r2SCAN run on NaPaN₂ in R3̄m finished: electron density-of-states effective mass = 5.5 m_e, effective density of states in the conduction band at 300 K = 3.2e+20 cm⁻³, energy offset of the second conduction band from the first = 0.83 eV, effective hole mass = 1.0 m_e, mdh* = 3.2 m_e, effective density of states at the valence band edge at 300 K = 1.4e+20 cm⁻³
r2SCAN+rVV10 run on Ca₄BiSbI₂ in P2/m finished: mean Bader effective charge QB of Ca = 1.44 e, mean Bader effective charge QB of Bi = -1.96 e, mean Bader effective charge QB of Sb = -2.01 e, mean Bader effective charge QB of I = -0.89 e
TASK run on RbMgP in P4/nmm finished: theoretical energy gap = 3.37 eV
r2SCAN+U run on KCoMn₂O₆ in P3̄1m, (0001) surface plane, same facet, different termination (remark: may be polar) finished: surface formation energy = 1.04 J/m^2
r2SCAN run on Sc₄BiP₃ in P6₃/mmc (remark: metallic, and in good metals electrons carry most of the heat) finished: K/G = 1.76, longitudinal sound velocity = 5.75 km s⁻¹, transverse sound velocity = 3.27 km s⁻¹, average acoustic velocity = 3.63 km s⁻¹, TD = 395 K, amorphous limit of the lattice thermal conductivity = 0.91 W/m·K
r2SCAN run on BaSi₃ in P6₃/mmc finished: interband contribution to ε2 at 3 eV = 15, interband contribution to ε2 at 5 eV = 11
r2SCAN run on La₂NiIr₃Si₄ in P4̄m2 finished: La 5d partial density of states at the Fermi level per eV per La atom = 0.68, La 4f partial density of states at the Fermi level per eV per La atom = 0.091, Ni 3d partial density of states at the Fermi level per eV per Ni atom = 0.60, Ir 5d partial density of states at the Fermi level per eV per Ir atom = 0.52, Si 3p partial density of states at the Fermi level per eV per Si atom = 0.40
r2SCAN run on Eu2NiH6 in I4/mmm finished: unscreened free-electron (Drude) plasma energy = 2.91 eV, smallest principal Drude plasma energy ħω_p = 1.37 eV, lowest plasmon energy = 1.86 eV, width of the transparency window above the plasmon = 0.00 eV, solar absorptivity of the opaque material = 61 %, luminous transmittance of a 10 nm thick film = 79 %
r2SCAN run on La₂ReO₅ in I4/m finished: elastic stiffness C11 = 245 GPa, elastic stiffness C12 = 89.1 GPa, elastic stiffness C13 = 101 GPa, elastic stiffness C33 = 228 GPa, elastic stiffness C44 = 55.1 GPa, elastic stiffness C66 = 60.4 GPa
r2SCAN and r2SCAN+rVV10 run on TlLuSe₂ in R3̄m finished: εs = 21.3
r2SCAN+rVV10, with independent particles run on black P in Cmce finished: 365 nm k value of the film = 1.21, n_film(365 nm) = 4.09
r2SCAN run on NbNi6Te2 in I4mm finished: spectral width of the indefinite-permittivity range = 0.00 eV, average interband ε₂ between 800 and 2500 nm = 42
r2SCAN run on alpha-Al₂O₃, C–N defect pair (CAl–NO) (remark: C_Al–N_O(-4) has rearranged away from the named sites; C_Al–N_O(-4) may not be converged; the host may rearrange around C_Al–N_O(-4); the host may rearrange around C_Al(-3)) finished: pair binding energy (isolated defects minus complex) for (C_Al–N_O)⁴⁻ formed from C_Al³⁻ + N_O⁻ = -0.55 eV
HSE06 run on Li₄Ce₃Se₈ in R3̄m finished: theoretical minimum direct energy gap = 1.75 eV, theoretical electronic band gap Eg with SOC included = 1.63 eV
PBEsol+SOC run on MgSc₃Co₂ in P4/mmm finished: theoretical energy gap = 0.00 eV
r2SCAN+SOC run on TiIrSi in Pnma, Sc substituting for Ti (ScTi), sublattice concentration 1/8 finished: electronic DOS in a window of about ±0.4 eV centered on the Fermi energy = 0.573 states/eV per atom
r2SCAN+U run on ZnCo₃Fe₇GeO₁₆ in P1 finished: V/N = 10.6 Å³/atom
r2SCAN with HSE06 band edges run on GaAl₃P₄ in P4̄3m, interstitial P (Pᵢ) finished: zero-phonon energy for hole capture at a centre of charge 0 = 1.26 eV, Franck-Condon shift dFC for capture of a hole by a center of charge 0 = 0.82 eV, average phonon energy for hole capture in charge state 0 = 17 meV, lower bound on the Huang–Rhys factor S for hole capture in charge state 0 = 48.8, classical activation energy for non-radiative capture of a hole by the defect with charge 0 = 0.06 eV
r2SCAN run on Lu₂Mo₃O₁₂ in C2/c finished: rms vibrational amplitude of O in the a direction at 298 K = 0.097 angstrom, root mean square displacement (RMSD) of O along the crystallographic b axis at 298 K = 0.098 angstrom, √⟨u_c²⟩ of O at 298 K = 0.098 angstrom
HSE06 + SOC run on CaGeSe₂ in Pm, holes finished: peak relaxation-time-normalized power factor at 300 K = 7.8 ×10¹⁰ W/(m K² s), peak relaxation-time-normalized power factor at 600 K = 26 ×10¹⁰ W/(m K² s), peak relaxation-time-normalized power factor at 900 K = 53 ×10¹⁰ W/(m K² s)
r2SCAN+U run on ZnMo₂O₄ in Fd3̄m, (100) surface plane, top layer Zn, then Mo₂O₄, from the bulk band edges finished: surface electron affinity χ = 2.62 eV
r2SCAN run on WFeB2 in Amm2 finished: ρλ along the worst axis = 13.5 ×10⁻¹⁶ Ω m², current spin polarization = -25 %
r2SCAN run on La₆PtGa₂ in P6̄2m finished: V/N = 29.6 Å³/atom
r2SCAN run on KNa2ThF8 in I-4m2 finished: magnetisation μ0M = 0.063 T, Fermi-level spin polarization = -100 %
r2SCAN run on Fe2Pt3Zn in P4/mmm finished: magnetisation μ0M = 1.01 T, Fermi-level spin polarization = -46 %
PBEsol+U run on LiTiSi₂O₆ pyroxene finished: largest single-site spin moment (m_max) = 0.899 Bohr magnetons
revTPSS run on elpasolite K₂LiScF₆ in Fm3̄m finished: theoretical direct band gap = 7.194 eV
r2SCAN with HSE06 band edges run on hexagonal Al₄SiC₄, C-on-Si antisite (CSi) finished: zero-phonon line energy E_ZPL for capture of an electron by the defect with charge +1 = 1.51 eV, reorganization energy for electron capture by the q = +1 defect = 0.76 eV, mean energy of the phonons coupled to electron capture by a center of charge +1 = 57 meV, lower limit on the Huang–Rhys factor for electron capture by a center of charge +1 = 13.4, classical barrier for nonradiative electron capture in the +1 charge state = 0.19 eV, photoluminescence peak energy for radiative recombination of a conduction-band electron with the defect in charge state +1 = 0.75 eV
r2SCAN+rVV10 run on Sc2CHF in P3m1 finished: crystal density = 3.56 g cm⁻³, decomposition energy (negative if stable) = 24 meV/atom, cohesive energy (E_coh) = 5.60 eV/atom
HSE06 run on LaWN3 in R3m finished: theoretical energy gap = 1.48 eV [experimental value: LaWN3 (R3c): band gap 1.2 eV (powder)]
r2SCAN+U run on glaserite-type Na₃Fe(PO₄)₂, T/K = 300 finished: median MFP of heat-carrying phonons = 4.9 nm, median group velocity of heat-carrying phonons = 2.9 km s⁻¹, median phonon scattering time for heat-carrying modes = 1.6 ps
HSE06 run on Pd(001)/GaAs(001) interface with In on the Ga site, impurity sheet density 1.56×10¹⁴ cm⁻² (remark: an idealized interface; the same calculation in r2SCAN failed its lab check on Si and Ge) finished: energy of segregation to the interface from within GaAs = -0.09 eV